First-principles data

r2SCAN gives BaCa2LaRu [P4/mmm] a zz component of the Ru electric-field-gradient tensor in its principal axis system of 11.2 ×10²¹ V/m², a Ru quadrupolar asymmetry parameter ηQ of 0.00, a Ru quadrupolar coupling magnitude of 125 MHz and a highest nuclear quadrupole resonance frequency of ruthenium of 37.4 MHz.
r2SCAN predicts that antiperovskite Co3ZnN has a crystal density of 8.27 g/cc, an energy above the convex hull of competing phases of -24 meV per atom, a cohesive energy of 4.14 eV per atom and a N(EF) of 0.50 per eV per atom.
mBEEF gives CdHfN2 [I4_1/amd] a calculated lowest direct band-gap energy E_dir of 1.995 eV.
r2SCAN predicts that La2FeRu3 [R-3m] has a ρλ figure of merit along the worst transport axis of 17.5 ×10⁻¹⁶ Ω m² and a transport spin polarization of -10 %.
HSE06 gives ferroelectric perovskite CdTiO3 [Pna2_1] a calculated E_gap of 3.98 eV. In experiments on CdTiO3 (Pnma), the band gap is 2.8 eV (powder, diffuse reflectance).
r2SCAN predicts that YMgAu [P-62m] has a G-modulus of 25.2 GPa, a tensile modulus of 68.1 GPa, a Poisson's ratio σ of 0.35, a crystal density of 7.58 g/cc, a bulk modulus (K) of 76.5 GPa and a universal anisotropic index of 1.3.
r2SCAN gives K3OsH7 [Fmm2] a mean Bader charge on potassium atoms of 0.81 e, a mean Bader charge on osmium atoms of 0.47 e and a mean Bader charge on hydrogen atoms of -0.41 e.
r2SCAN gives Pt3Ag7 [C2/m] an average volume of platinum atoms by Bader partitioning of 18.9 Å^3 and an average volume of silver atoms by Bader partitioning of 15.5 Å^3.
r2SCAN+rVV10 predicts that InSnSe [I4/mmm] has a zz component of the In electric-field-gradient tensor in its principal axis system of -10.6 ×10²¹ V/m², an In quadrupolar asymmetry parameter ηQ of 0.00, an In quadrupolar coupling magnitude of 198 MHz, a highest nuclear quadrupole resonance frequency of indium of 33.1 MHz, a zz component of the Se electric-field-gradient tensor in its principal axis system of 6.23 ×10²¹ V/m² and a Se quadrupolar asymmetry parameter ηQ of 0.00.
r2SCAN+rVV10 gives a Fm-3m Au(110)/P6_3mc CdS(10-10) stack a d_min (film–substrate) of 2.43 Å and an interface dipole potential step ΔV of 0.0605 eV.
r2SCAN predicts that Sc6C2O2N [C2/m] has an imaginary part of the interband dielectric function at 3 eV of 6.6 and an imaginary part of the interband dielectric function at 5 eV of 6.9.
r2SCAN gives LaTi2Pt2 [I4/mmm] a C_abs/V of a small sphere in water (400–700 nm) of 19 μm²/μm³ and a C_abs/V of a small sphere in water (700–1350 nm) of 5.7 μm²/μm³.
r2SCAN gives Y8SiSe3S3 [R-3m] an Y 4d contribution to N(EF) in states per eV per Y atom of 0.59, a Si 3p contribution to N(EF) in states per eV per Si atom of 0.051, a Se 4p contribution to N(EF) in states per eV per Se atom of 0.063 and a S 3p contribution to N(EF) in states per eV per S atom of 0.049.
r2SCAN gives SnS2 [Fd-3m] a lowest q = 0 optical phonon frequency ν_opt (minus sign if imaginary) of 63.66 cm-1.
r2SCAN predicts that the (100) surface of SnNbO3F [P21/c] has an E_vac − E_VBM of 6.49 eV.
r2SCAN gives BaPtRuO6 [P312] a bulk modulus B0 of 98 GPa.
HSE06 gives Na3Ta3WN8 [R-3m] a calculated smallest valence-to-conduction band separation at the same k-point of 1.91 eV, a calculated band-gap energy (incl. SOC) of 1.80 eV and a calculated Eg^dir (with SOC) of 1.80 eV.
r2SCAN gives AgGaAl2 [P4/mmm] a number of 4d electrons per silver atom in filled states of 9.7, an EF-referenced center of mass of the occupied Ag 4d partial DOS of -5.91 eV, a number of 4s electrons per gallium atom in filled states of 1.2, an EF-referenced center of mass of the occupied Ga 4s partial DOS of -5.37 eV, a number of 4p electrons per gallium atom in filled states of 1.9 and an EF-referenced center of mass of the occupied Ga 4p partial DOS of -4.61 eV.
DD-RSH-CAM predicts that V(Se) in wurtz-kesterite Li2ZnSnSe4 (site 2a at 0.87 0.35 0.75) (remark: further charges may be stable) has a (+2/+1) double donor level above the valence band of 1.17 eV, a (+2/+1) double donor level below the conduction band of 2.08 eV, a (+1/0) donor level above the valence band of 1.30 eV and a (+1/0) donor level below the conduction band of 1.95 eV.
r2SCAN predicts that HoCu4Au [F-43m] (remark: metallic, and in good metals electrons carry most of the heat) has a B/G of 2.95, a longitudinal wave velocity of 4.09 km s⁻¹, a transverse sound velocity of 1.97 km s⁻¹, an average sound velocity of 2.22 km s⁻¹, a θD of 271 K and a minimum lattice contribution to the thermal conductivity of 0.75 W m⁻¹ K⁻¹.
r2SCAN+rVV10 predicts that AlPoI [P2_1/c] has a geometric thickness of one layer (without vdW radii) of 5.08 Å, an interlayer d-spacing of the bulk of 7.33 Å and a closest atomic contact between neighboring layers of 4.13 Å.
r2SCAN+U gives Ba6Co5O15 [P1] a valence band effective density of states Nv at 300 K of 1.5e+20 cm^-3, a ΔE to next VB (same spin) of 0.08 eV and an energy separation between the spin-up and spin-down valence-band maxima of 0.07 eV.
r2SCAN+D3(BJ)-ATM gives Lu2C [P-3m1] a calculated E_gap of 0.00 eV.
r2SCAN predicts that YRuZn2 [P21/m] has an imaginary part of the interband dielectric function at 3 eV of 13 and an imaginary part of the interband dielectric function at 5 eV of 6.3.